First-principles data

Calculations on Ga8IrY2 (P4/mmm) with DFT (r2SCAN) yield an intensity reflection coefficient at 450 nm of 62 %, an intensity reflection coefficient at 550 nm of 60 %, an intensity reflection coefficient at 633 nm of 63 % and an intensity reflection coefficient at 650 nm of 63 %.
With r2SCAN+rVV10, we obtain for Y2Sb2O (C2/m) an intensity reflection coefficient at 450 nm of 38 %, an intensity reflection coefficient at 550 nm of 37 %, an intensity reflection coefficient at 633 nm of 35 % and an intensity reflection coefficient at 650 nm of 36 %.
With DFT (r2SCAN), we obtain for AuBa2Sn2 (C2/m) a C11 of 54.2 GPa, a C12 of 27.0 GPa, a C13 of 16.7 GPa, a C22 of 61.6 GPa, a C23 of 31.9 GPa and a C33 of 62.2 GPa.
With DFT (r2SCAN), we obtain for Be7S8Zn2 (P-4m2) a density of 2.78 g cm⁻³ and a cohesion energy of 4.18 eV/atom.
With r2SCAN+rVV10, we obtain for AgCd2GaS2Se2 (Cm) a dE_g/dP of 27.7 meV/GPa, a theoretical derivative of the band gap with respect to ln V of -1.43 eV, a theoretical volume deformation potential of the minimum direct band gap of -1.43 eV and an incompressibility K of 51.8 GPa.
Calculations on GeMoO6Zn (Pbcn) with hybrid DFT (HSE06) yield a volume per atom of 10.3 Å³/atom.
With r2SCAN+rVV10, we obtain for Bi2CaRh (Cmcm) a ρλ along the worst axis of 53.3 ×10⁻¹⁶ Ω m².
Calculations on the Nb (110) [Im-3m]/AgAuF4 (100) [I4/mcm] interface with r2SCAN+rVV10 with HSE06 band edges (remark: this method failed a lab check: a barrier's change between two metals on one substrate) yield a Φ_Bn of 0.467 eV and a Φ_Bp of 1.83 eV.
With DFT (r2SCAN), we obtain for Fe5Ir2Ni5 (C2/m) a volume per atom of 11.9 Å³/atom.
With DFT (r2SCAN), we obtain for BiCa8Sn2 (C2/m) a Fermi-level density of states of 0.33 per eV per atom.
With DFT (r2SCAN), we obtain for the 99Ru Mössbauer spectrum of Mn4NbRu (F-43m) a δ(Ru) relative to metallic Ru of -0.17 mm/s, a ruthenium nuclear quadrupole coupling e²Qq of -0.07 mm/s, a main component V_zz of the EFG tensor at Ru of -0.96 ×10²¹ V/m² and a quadrupole asymmetry parameter for ruthenium of 0.00.
Calculations on Pa3Se8Tl2 (C2/m) with r2SCAN+rVV10 yield a number of 6s electrons per thallium atom in filled states of 1.9, a band center ε_6s − E_VBM of occupied Tl states of -5.10 eV, a number of 6p electrons per thallium atom in filled states of 0.9, a number of 6d electrons per protactinium atom in filled states of 2.6, a number of 5f electrons per protactinium atom in filled states of 1.6 and a band center ε_5f − E_VBM of occupied Pa states of -1.94 eV.
With DFT (r2SCAN), we obtain for O5Te2 (P21) a r2SCAN phonon thermal conductivity in the a direction at 300 K from Boltzmann transport theory of 6.94 W m-1 K-1, a κ_L along b at 300 K (r2SCAN, phonon BTE) of 9.05 W m-1 K-1, a phonon thermal conductivity along the c axis at 300 K from r2SCAN Boltzmann transport calculations of 3.42 W m-1 K-1, a thermal-conductivity-weighted median phonon mean free path at 300 K from r2SCAN BTE calculations of 44.7 nm, an isotropic average of the lattice thermal conductivity tensor at 300 K without isotopic disorder (phonon Boltzmann equation, r2SCAN meta-GGA) of 6.40 W m-1 K-1 and a four-phonon (4ph) share of scattering among the phonons responsible for heat transport at 300 K from the Peierls–Boltzmann equation in r2SCAN of 8.6 %.
With r2SCAN+rVV10, we obtain for MoS10Ta4 (Cm) a K_0 of 55 GPa.
Calculations on electrons in GeKNaO3 (Pna21) with HSE06 with spin–orbit coupling yield a thermoelectric power (TEP) at 900 K with doping of 1e+18 per cubic centimetre of -530 μV K⁻¹, a thermoelectric power (TEP) at 900 K with doping of 1e+19 per cubic centimetre of -333 μV K⁻¹ and a thermoelectric power (TEP) at 900 K with doping of 1e+20 per cubic centimetre of -153 μV K⁻¹.
Calculations on Ge2Sn (I41/amd) with DFT (r2SCAN) (remark: metallic, and in good metals electrons carry most of the heat; the lattice part leaves out scattering by electrons, so may be too high) yield a lowest q = 0 optical phonon frequency ν_opt (minus sign if imaginary) of 58.70 cm-1, a mean phonon thermal conductivity κ_ph at a temperature of 300 K of 28.24 W m-1 K-1, a lattice thermal conductivity perpendicular to the c axis at 300 K of 30.61 W m-1 K-1 and a directionally averaged lattice thermal conductivity at 300 K without isotope scattering of 30.77 W m-1 K-1.
Calculations on Cl6MgZn2 (C2/m) (on the lattice of MgMn2Cl6) with r2SCAN+rVV10 yield a K_0 of 20 GPa.
With DFT (PBEsol), we obtain for BiP2Y3 (P-3m1) a volume per atom of 24.4 Å³/atom.
With r2SCAN with spin–orbit coupling, we obtain for AgAlF6Fr2 (Fm-3m) a spin splitting of the valence band of 0.00 meV, a valence-band linear Rashba/Dresselhaus spin-splitting coefficient of 0.00 eV Å, a conduction-band spin splitting of 0.00 meV and a spin-splitting parameter α of the conduction band of 0.00 eV Å.
With DFT (r2SCAN), we obtain for SrPt2In (R-3m) a Fermi-level density of states of 0.35 per eV per atom.
Calculations on Al2Ni (Fm-3m) with DFT (PBEsol) yield a volume per atom of 14.9 Å³/atom.
With r2SCAN with HSE06 band edges, we obtain for the N_O defect in Ca4NiO6 (R-3c) (in equilibrium with the phases into which the crystal would decompose) a defect formation energy of the +1 charge state for E_F at the valence band edge of 3.78 eV, a defect formation energy of the 0 charge state for E_F at the valence band edge of 4.98 eV and a defect formation energy of the -1 charge state for E_F at the valence band edge of 7.41 eV.
With r2SCAN0, we obtain for orthorhombic-I ZrO2 (Pbca) a volume per atom of 11.1 Å³/atom. Measurements on ZrO2 (P21/c) find a volume of 11.72 Å³/atom (diffraction).
With hybrid DFT (HSE06), we obtain for C10H4O2S2 (P21/c) a theoretical minimum vertical gap between the valence and conduction bands of 2.70 eV and a theoretical band gap with SOC of 2.46 eV.
With DFT (r2SCAN), we obtain for a (311)-oriented rocksalt MgSe surface (Fm-3m) (outermost layer a half-occupied layer of Mg, subsurface Se, from the bulk band edges) a VBM depth below vacuum of 5.14 eV.
With DFT (r2SCAN), we obtain for GaLa2Ni4Sb3 (P-4m2) a main component V_zz of the EFG tensor at La of -3.47 ×10²¹ V/m², a quadrupole asymmetry parameter for lanthanum of 0.72, an absolute value of eQV_zz/h at the lanthanum nucleus of 17.3 MHz, a maximum lanthanum nuclear quadrupole resonance (NQR) frequency of 3.50 MHz, a main component V_zz of the EFG tensor at Ga of -7.08 ×10²¹ V/m² and a quadrupole asymmetry parameter for gallium of 0.00.
With hybrid DFT (HSE06), we obtain for KIrO3 (Pn-3) a max. abs. magnetic moment per Ir atom (within atomic spheres) of 0.78 μ_B and a max. abs. magnetic moment per O atom (within atomic spheres) of 0.23 μ_B.
With DFT (r2SCAN), we obtain for a (021)-oriented BaN2Si surface (Cmce) (outermost layer SiN2, subsurface Ba) an occupied surface-state level above the bulk VBM of 0.11 eV, an energy of the lowest unoccupied surface state below the CBM of 1.03 eV and a mean in-plane tensile surface stress of 0.3 N/m.
Calculations on Si on Y's site next to a vacancy of Y in cubic Y2O3 (Ia-3) with hybrid DFT (HSE06) yield a net magnetic moment of the defect with charge -2 of 0 μ_B.
Calculations on La2NaO6Ru (P21/c) with DFT (r2SCAN) yield a phonon cutoff frequency of 678 cm-1, an average phonon frequency ⟨ω⟩ of 311 cm-1, a Debye temperature from the mean phonon frequency of 597 K, a maximum phonon gap of 24 cm-1, a zero-point energy of 57.9 meV/atom and an isochoric specific heat capacity (298 K) of 0.405 J/g·K.
With hybrid DFT (HSE06), we obtain for a (010)-oriented O4PdSr2 surface (Pbam) (9.8 Å film) a ⟨d_NN⟩ of 2.121 angstrom, a slab thickness between the outermost nuclei of 8.553 angstrom and a separation of the closest pair of atoms of 2.010 angstrom.
With DFT (r2SCAN), we obtain for a (001)-oriented BaLaSn surface (I4/mmm) a vacuum work function of 2.00 eV.